Simulation summary

self-consistent phonons (a learned potential corrected by r²SCAN, on DFT's structure as the potential relaxed it when warm) run on TiSn₂ (Fddd), temperature: 300 finished: SCPH phonon entropy Sph(300 K) from an ML potential with an r²SCAN correction = 118.5 J/(mol K), SCPH stabilisation temperature with a machine-learned force field corrected to the r2SCAN level = 0.0 K, anharmonicity score at room temperature for classical nuclei from SCPH with an r²SCAN-corrected ML potential = 0.21
self-consistent phonons (a learned potential corrected by r²SCAN+rVV10, on DFT's structure as the potential relaxed it when warm) run on LiGdHg₂Cd₁₂S₁₆ (I4̄2m), temperature: 300 finished: SCPH phonon entropy Sph(300 K) from an ML potential with an r²SCAN correction = 1174 J/(mol K), SCPH stabilisation temperature with a machine-learned force field corrected to the r2SCAN level = 0.0 K, anharmonicity score at room temperature for classical nuclei from SCPH with an r²SCAN-corrected ML potential = 0.27
self-consistent phonons (a learned potential corrected by r²SCAN, on DFT's structure as the potential relaxed it when warm) run on NbSi (Cmcm), temperature: 300 finished: SCPH phonon entropy Sph(300 K) from an ML potential with an r²SCAN correction = 48.2 J/(mol K), SCPH stabilisation temperature with a machine-learned force field corrected to the r2SCAN level = 0.0 K, anharmonicity score at room temperature for classical nuclei from SCPH with an r²SCAN-corrected ML potential = 0.33
self-consistent phonons (a learned potential corrected by r²SCAN+rVV10, on DFT's structure as the potential relaxed it when warm) run on Cd₃Se₂S (Cc) finished: SCPH phonon entropy Sph(300 K) from an ML potential with an r²SCAN correction = 244.2 J/(mol K), SCPH lattice vibrational free energy at room temperature (r2SCAN-corrected machine-learned force field) = -45.6 meV atom⁻¹, SCPH atomic volume at room temperature using an r2SCAN-corrected potential = 27.32 A^3/atom, anharmonicity measure σ at room temperature from SCPH with an r2SCAN+rVV10-corrected potential = 0.273
self-consistent phonons (a learned potential corrected by r²SCAN, on DFT's structure as the potential relaxed it when warm) run on Sc₂Ru₁₂P₇ (P6̄), temperature: 300 finished: SCPH phonon entropy Sph(300 K) from an ML potential with an r²SCAN correction = 531 J/(mol K), SCPH stabilisation temperature with a machine-learned force field corrected to the r2SCAN level = 0.0 K, anharmonicity score at room temperature for classical nuclei from SCPH with an r²SCAN-corrected ML potential = 0.16
self-consistent phonons (a learned potential corrected by r²SCAN, on DFT's structure as the potential relaxed it when warm) run on chalcopyrite silver gallium diselenide (AgGaSe2) (I4̄2d) finished: SCPH phonon entropy Sph(300 K) from an ML potential with an r²SCAN correction = 163.2 J/(mol K), SCPH lattice vibrational free energy at room temperature (r2SCAN-corrected machine-learned force field) = -45.9 meV atom⁻¹, SCPH atomic volume at room temperature using an r2SCAN-corrected potential = 25.06 A^3/atom, anharmonicity measure σ at room temperature from SCPH with an r2SCAN-corrected potential = 0.29; vs measured: standard entropy = 159.6 J/(mol K) (298 K, EMF), volume = 24.42 Å³/atom (diffraction)
self-consistent phonons (a learned potential corrected by r²SCAN, on DFT's structure as the potential relaxed it when warm) run on AgZn₂GaSe₄ (I4̄2m) finished: SCPH phonon entropy Sph(300 K) from an ML potential with an r²SCAN correction = 306.4 J/(mol K), SCPH lattice vibrational free energy at room temperature (r2SCAN-corrected machine-learned force field) = -37.6 meV atom⁻¹, SCPH atomic volume at room temperature using an r2SCAN-corrected potential = 23.95 A^3/atom, anharmonicity measure σ at room temperature from SCPH with an r2SCAN-corrected potential = 0.266
self-consistent phonons (a learned potential corrected by r²SCAN+rVV10, on DFT's structure as the potential relaxed it when warm) run on Ag2Mg5Cd3I18 (P321), temperature: 300 finished: SCPH phonon entropy Sph(300 K) from an ML potential with an r²SCAN correction = 1344 J/(mol K), anharmonicity score at room temperature for classical nuclei from SCPH with an r²SCAN-corrected ML potential = 0.36
self-consistent phonons (a learned potential corrected by r²SCAN, on DFT's structure as the potential relaxed it when warm) run on YSc₂Al₉ (P4/mmm), temperature: 300 finished: SCPH phonon entropy Sph(300 K) from an ML potential with an r²SCAN correction = 290 J/(mol K), SCPH stabilisation temperature with a machine-learned force field corrected to the r2SCAN level = 0.0 K, anharmonicity score at room temperature for classical nuclei from SCPH with an r²SCAN-corrected ML potential = 0.14
self-consistent phonons (a learned potential corrected by r²SCAN, on DFT's structure as the potential relaxed it when warm) run on InTiS₂ (P6₃/mmc), temperature: 300 finished: SCPH phonon entropy Sph(300 K) from an ML potential with an r²SCAN correction = 134.4 J/(mol K), anharmonicity score at room temperature for classical nuclei from SCPH with an r²SCAN-corrected ML potential = 0.27
self-consistent phonons (a learned potential corrected by r²SCAN+rVV10, on DFT's structure as the potential relaxed it when warm) run on Ag₂InGaTe₄ (I4̄) finished: SCPH phonon entropy Sph(300 K) from an ML potential with an r²SCAN correction = 368.8 J/(mol K), SCPH lattice vibrational free energy at room temperature (r2SCAN-corrected machine-learned force field) = -63.6 meV atom⁻¹, SCPH atomic volume at room temperature using an r2SCAN-corrected potential = 31.99 A^3/atom, anharmonicity measure σ at room temperature from SCPH with an r2SCAN+rVV10-corrected potential = 0.291
self-consistent phonons (a learned potential corrected by r²SCAN, on DFT's structure as the potential relaxed it when warm) run on Ca₂PF (Pmmn) finished: SCPH phonon entropy Sph(300 K) from an ML potential with an r²SCAN correction = 109.2 J/(mol K), SCPH lattice vibrational free energy at room temperature (r2SCAN-corrected machine-learned force field) = -0.5 meV atom⁻¹, SCPH atomic volume at room temperature using an r2SCAN-corrected potential = 21.51 A^3/atom, anharmonicity measure σ at room temperature from SCPH with an r2SCAN-corrected potential = 0.25
self-consistent phonons (a learned potential corrected by r²SCAN+rVV10, on DFT's structure as the potential relaxed it when warm) run on Sc2SnTe (R-3m), temperature: 300 finished: SCPH phonon entropy Sph(300 K) from an ML potential with an r²SCAN correction = 144.8 J/(mol K), SCPH stabilisation temperature with a machine-learned force field corrected to the r2SCAN level = 0.0 K, anharmonicity score at room temperature for classical nuclei from SCPH with an r²SCAN-corrected ML potential = 0.20
self-consistent phonons (a learned potential corrected by r²SCAN+rVV10, on DFT's structure as the potential relaxed it when warm) run on Cu₂Mg₅Cd₃I₁₈ (P321), temperature: 300 finished: SCPH phonon entropy Sph(300 K) from an ML potential with an r²SCAN correction = 1305 J/(mol K), SCPH stabilisation temperature with a machine-learned force field corrected to the r2SCAN level = 0.0 K, anharmonicity score at room temperature for classical nuclei from SCPH with an r²SCAN-corrected ML potential = 0.33